DFT results

1. cubic strontium aluminum niobate (Sr₂AlNbO₆) [Fm3̄m, no. 225]: HSE06 unit cell dimension a 7.772 Å, volumetric mass density 5.533 g/cc, average nearest-neighbor distance 2.087 Å, average nearest-neighbor distance around Sr (CN = 12) 2.748 Å; vs measured: a = 7.786 Å (experimental cell edge)
2. orthorhombic MgRhPtAu [Pmmm, no. 47]: vdW-DF-cx near-Fermi-level density of states (DOS, window half-width ≈ 0.2 eV) 0.990 states/eV per atom, mean Fermi speed 3.619 10⁵ m/s
3. Sr2VWO6 [C2/m]: r2SCAN+U volumetric mass density 6.82 g/cc
4. Ba3Au4Ge4 [Immm]: r2SCAN net spin moment 0.0 μB/atom
5. β-mercury sulfide [F4̄3m, no. 216]: r2SCAN+rVV10 shear modulus G 13 GPa, E 37 GPa
6. Y₅.₃₃₃Sc₀.₆₆₇WO₁₂ [R3̄, no. 148], random alloy: r2SCAN enthalpy of formation -3.6 eV/atom
7. C4H10N4O2 [P-1], at 4 GPa: HSE06+D3 calculated E_g (direct) 6.463 eV
8. rhombohedral KAgB₂Cl₈ [R3̄, no. 148]: r2SCAN shifted to the HSE06 gap threshold energy for direct absorption of 1 per micrometer 5.99 eV, calculated optical absorption onset relative to E_g 0.32 eV, threshold energy for direct absorption of 10 per micrometer 6.82 eV, direct optical absorption coefficient α at λ = 589 nm 0.00 per μm, limiting efficiency of a 0.5-micrometre-thick solar cell based on the direct absorption spectrum 0.0 %
9. hexagonal Ba₃Rh(CN)₃ [P6₃/m, no. 176]: derived from AMSET without the carriers' screening of phonons (r2SCAN's bands fitted to HSE06's, with spin-orbit coupling), and from the phonons' Boltzmann equation (r2SCAN) maximum p-type thermoelectric figure of merit at 600 K (κ_L scaled from 300 K) 0.29
10. orthorhombic La₂CuGaSe₅ [Cmc2₁, no. 36], Mg_La center, lattice site 4a (0 0.12 0), growth environment most favourable for its incorporation: r2SCAN+rVV10 with HSE06 band edges defect formation energy at mid-gap 1.34 eV
11. LiAg2RhBr6 [R3]: r2SCAN+rVV10 mean Bader charge on lithium atoms 0.91 e, mean Bader charge on silver atoms 0.52 e, mean Bader charge on rhodium atoms 0.72 e, mean Bader charge on bromine atoms -0.44 e
12. Ti2FeNiIr2In2 [P-4m2]: r2SCAN mean Bader charge on titanium atoms 1.46 e, mean Bader charge on iron atoms -0.10 e, mean Bader charge on nickel atoms -0.37 e, mean Bader charge on iridium atoms -1.67 e, mean Bader charge on indium atoms 0.44 e
13. monoclinic Cs₂RbCeF₆ [P2₁/c, no. 14]: HSE06 calculated bandgap energy 3.8 eV
14. monoclinic Pd₂ZnAl₈ [C2/m, no. 12]: r2SCAN volume per atom 16 A^3/atom
15. monoclinic YbYGe₂O₇ [C2, no. 5]: HSE06 calculated minimum direct energy gap 5.21 eV
16. monoclinic CaNiF₅ [C2/c, no. 15]: HSE06 electronic contribution to the dielectric constant 2.38, refraction index 1.54, optical anisotropy Δn 0.052, sub-gap reflectivity R 0.046, electronic part of the polarisability (α_el) 7.19 Å³ per formula unit
17. Rb2Na2TeSe [P4mm]: r2SCAN+rVV10 shifted to the HSE06 gap index of refraction at 589 nm for light polarized perpendicular to the c-axis 2.09, refractive index along the c axis at 589 nm 2.12
18. amorphous In₁₉Ge₁₃Sb₁₉Se₄₉ (at.%): r2SCAN+rVV10 (remark: a learned potential made the glass) gravimetric density 5.376 g/cc, E 28.692 GPa, mean coordination number 3.207, mean bond length ⟨d⟩ 2.672 Å, E_form -0.282 eV/atom
19. orthorhombic KMnPuSe₃ [Cmcm, no. 63]: r2SCAN+rVV10 electron density-of-states effective mass 11 m₀, N_C (300 K) 9.1e+20 cm⁻³, CB1–CB2 separation within the CBM spin channel 0.00 eV, hole eff. mass 8.6 m₀, hole DOS effective mass 8.3 m₀, valence band effective density of states N_v at 300 K 5.9e+20 cm⁻³
20. orthorhombic Ta₃Mo₃B₄ [Amm2, no. 38]: r2SCAN orbital-resolved DOS at E_F for Ta 5d (eV⁻¹ per Ta atom) 0.41, orbital-resolved DOS at E_F for Mo 4d (eV⁻¹ per Mo atom) 0.55, orbital-resolved DOS at E_F for B 2p (eV⁻¹ per B atom) 0.099
21. Gd2TeI2 [R-3m]: r2SCAN+rVV10 principal component of the electric field gradient at the gadolinium site 1.11 ×10²¹ V/m², asymmetry parameter of the electric field gradient at Gd 0.97, Gd NQCC (absolute value) 34.1 MHz, maximum gadolinium nuclear quadrupole resonance (NQR) frequency 19.5 MHz, principal component of the electric field gradient at the tellurium site 1.60 ×10²¹ V/m², asymmetry parameter of the electric field gradient at Te 0.15
22. tetragonal ordered CuIn₀.₅Al₀.₅Se₂ [I4̄, no. 82], Al_In center, growth conditions giving the lowest defect formation energy: r2SCAN with HSE06 band edges defect formation energy at mid-gap 0.04 eV
23. monoclinic SbO(PO₄) [C2/c, no. 15]: r2SCAN+rVV10 shear modulus G 51 GPa, E 131 GPa
24. TiVW [P4/nmm]: r2SCAN ω_p 4.92 eV, root-mean-square Fermi velocity 3.59 ×10⁵ m/s, ρ·λ 7.61 ×10⁻¹⁶ Ω m², smallest principal plasma frequency 2.26 eV, largest principal value of ω_p 5.82 eV, best-axis ρλ 5.48 ×10⁻¹⁶ Ω m²
25. tetragonal NiPt₈ [I4/mmm, no. 139]: r2SCAN volumetric mass density 20 g/cc
26. orthorhombic ZrVP [Pnma, no. 62]: r2SCAN resistivity temperature coefficient α at 300 K 0.40 % per K, resistivity ρ at T = 77 K 3.8 micro-ohm cm, electrical resistivity ρ at 300 K of a 8 nm wire oriented along the most favourable of the three axes 65 micro-ohm cm, 300 K current-weighted mean free path of conduction electrons 5.9 nm, Drude relaxation time at 300 K 15 fs, electronic contribution to the thermal conductivity at 300 K (Wiedemann–Franz law) 17 W/mK
27. orthorhombic CaMg₂CrN₄ [Pmn2₁, no. 31]: r2SCAN average on-site force constant of Ca 135 N/m, average on-site force constant of Mg 165 N/m, average on-site force constant of Cr 706 N/m, average on-site force constant of N 263 N/m
28. rhombohedral Sr₃MgPdO₆ [R3̄c, no. 167], electrons: r2SCAN + SOC (remark: The electrons are so heavy that they may hop rather than move in bands, which the calculation assumes) (S²σ/τ)_max at T = 300 K 20 ×10¹⁰ W/(m K² s), (S²σ/τ)_max at T = 600 K 22 ×10¹⁰ W/(m K² s), (S²σ/τ)_max at T = 900 K 21 ×10¹⁰ W/(m K² s)
29. Zr6SnBi2 [P-62m]: r2SCAN single-crystal elastic constant C11 172 GPa, single-crystal elastic constant C12 93.8 GPa, single-crystal elastic constant C13 73.8 GPa, single-crystal elastic constant C33 152 GPa, single-crystal elastic constant C44 50.5 GPa
30. rhombohedral YAm₆O₁₂ [R3̄, no. 148]: r2SCAN magnitude of the Am spin magnetic moment with spin-orbit coupling 4.84 Bohr magnetons, spin contribution to the total magnetic moment with SOC 32.03 μB per formula unit
31. zinc telluride (ZnTe), Zn_Te center: HSE06 (2+/+) defect level above the top of the valence band 0.78 eV, (2+/+) defect level below the bottom of the conduction band 1.55 eV, (+/0) defect level above the top of the valence band 1.10 eV, (+/0) defect level below the bottom of the conduction band 1.22 eV, (0/-) defect level above the top of the valence band 1.49 eV, (0/-) defect level below the bottom of the conduction band 0.84 eV
32. trigonal RbGeSbBr₆ [P312, no. 149]: r2SCAN minimum optical phonon frequency ω_min at the Γ point (imaginary modes negative) -62.54 cm-1, mean electronic dielectric constant ε_∞ 3.801, zero-frequency electronic refractive index (directional average) 1.950